1. monoclinic LiYSiO4 [#14]: r²SCAN C46 -8.0 GPa
2. orthorhombic CeIrZn2(170) surface [#63]: r²SCAN electron work function 3.32 eV
3. orthorhombic SrPt2In3 [#63]: r²SCAN bulk resistivity times mean free path along the axis where the product is largest 33.1 ×10⁻¹⁶ Ω m²
4. chalcopyrite CuInTe2, -1.5% biaxial strain in the (110) plane: BEEF-vdW mean atomic volume 31.6 Å³ per atom; vs measured: unstrained CuInTe2 (I-42d): volume 29.33 Å³/atom (diffraction)
5. cubic HfMnCoRh [#216]: HSE06 frequency of the lowest Γ-point optical mode (negative values denote imaginary frequencies) 167.0 1/cm
6. rhombohedral CuScTe2 [#160], mobile electrons: r²SCAN+SOC (remark: The undoped crystal's own electrons and holes change the coefficient by 10 μV/K or more up to 10²⁰ per cm³ at 300 K, up to 10²⁰ at 600 K and up to 10²¹ at 900 K, and the second set's often at heavier doping and lower temperature too. Those values hang on the overlap, and on giving electrons and holes the same relaxation time. r2SCAN can close a real gap. HSE06 gives these bands a gap of 0.40 eV) max. power factor/τ (T = 300 K) 18 ×10¹⁰ W/(m K² s), max. power factor/τ (T = 600 K) 46 ×10¹⁰ W/(m K² s), max. power factor/τ (T = 900 K) 70 ×10¹⁰ W/(m K² s)
7. hexagonal SrCaNi4Si2 [#187]: r²SCAN principal component of the electric field gradient at the strontium site -10.9 ×10²¹ V/m², Sr-site field-gradient asymmetry parameter 0.00, absolute value of the nuclear quadrupole coupling constant of strontium 80.2 MHz, position of the highest-frequency peak in the strontium NQR spectrum 13.4 MHz, principal component of the electric field gradient at the calcium site -3.79 ×10²¹ V/m², Ca-site field-gradient asymmetry parameter 0.00
8. monoclinic Ba2AuGe [#11]: r²SCAN ε2 at 3 eV excluding the intraband (Drude) term 6.0, ε2 at 5 eV excluding the intraband (Drude) term 7.2
9. monoclinic Ti2CuSi2 [#12]: r²SCAN Fermi-level DOS projected onto Ti 3d orbitals (per eV per Ti atom) 1.01, Fermi-level DOS projected onto Cu 3d orbitals (per eV per Cu atom) 0.11, Fermi-level DOS projected onto Si 3p orbitals (per eV per Si atom) 0.11
10. tetragonal Cs3OsF7 [#127]: r²SCAN shortest Os–F distance 1.94 Å, shortest Cs–F distance 2.95 Å
11. monoclinic Ca2Os2Ge2C [#12]: r²SCAN a-axis lattice constant 11.08 Å, lattice parameter b 4.137 Å, unit-cell edge length c 7.145 Å, density ρ 8.068 g/cm³, mean nearest-neighbor separation 2.276 Å, conventional unit-cell parameter β 129.1 degrees
12. tetragonal Ba2ICl3 [#115]: r²SCAN+rVV10 shifted to the HSE06 gap refractive index in the long-wavelength limit 1.77, ε∞ 3.12, n(589 nm) 1.80, Δn (long-wavelength limit) 0.007, birefringence at a wavelength of 589 nm 0.007, Vd 36
13. NaScCrCl6 [C2/c]: r²SCAN+U+rVV10 VB1–VB2 splitting in the spin channel of the VBM 0.00 eV, energy separation between the spin-up and spin-down valence-band maxima 2.29 eV
14. monoclinic Li3NbO4 [#13], lithium self-interstitial (Li_i), in the growth that favours it most: r²SCAN with HSE06 band edges (remark: further charges may be stable) charge-state +1 formation energy (EF at the VB maximum) -3.23 eV, charge-state 0 formation energy (EF at the VB maximum) 1.15 eV
15. orthorhombic BaAg5In2 [#71]: r²SCAN ⟨q_Bader⟩(Ba) 1.29 e, ⟨q_Bader⟩(Ag) -0.32 e, ⟨q_Bader⟩(In) 0.15 e
16. monoclinic U2Mo3Ge4 [#14]: r²SCAN shortest Mo–Ge distance 2.57 Å, shortest U–Ge distance 2.88 Å
17. SiC [Aem2]: HSE06 mean atomic volume 10.4 Å³ per atom; vs measured: SiC (R3m): volume 10.35 Å³/atom (diffraction)
18. Tb2Co3Ge5 [Ibam]: r²SCAN mean atomic volume 16.1 Å³ per atom
19. monoclinic Sr2IrTaO6 [#12], mobile electrons: HSE06+SOC max. power factor/τ (T = 300 K) 22 ×10¹⁰ W/(m K² s), max. power factor/τ (T = 600 K) 45 ×10¹⁰ W/(m K² s), max. power factor/τ (T = 900 K) 67 ×10¹⁰ W/(m K² s)
20. B20 CoSi [P213]: PBE0 G (polycrystalline average) 110 GPa, Young's modulus (isotropic average) 281 GPa, effective isotropic Poisson ratio 0.279, elastic stiffness coefficient c11 332 GPa, elastic stiffness coefficient c12 151 GPa, elastic stiffness coefficient c13 151 GPa; vs measured: C11 345.3 GPa (single crystal, 300 K), C12 131.3 GPa (single crystal, 300 K)
21. KVP2S7 [C2]: r²SCAN and HSE06 C46 0.3 GPa
22. orthorhombic Li2(N2H4)(BH4)2 [#19]: r²SCAN+rVV10 constant-volume specific heat capacity at 298 K 2.45 J g⁻¹ K⁻¹
23. orthorhombic NiRh2 [#71]: r²SCAN paramagnetic Curie temperature θp 359 K
24. monoclinic K2Ti2Se5 [#15]: r²SCAN+rVV10 electron effective mass m* 1.60 m_e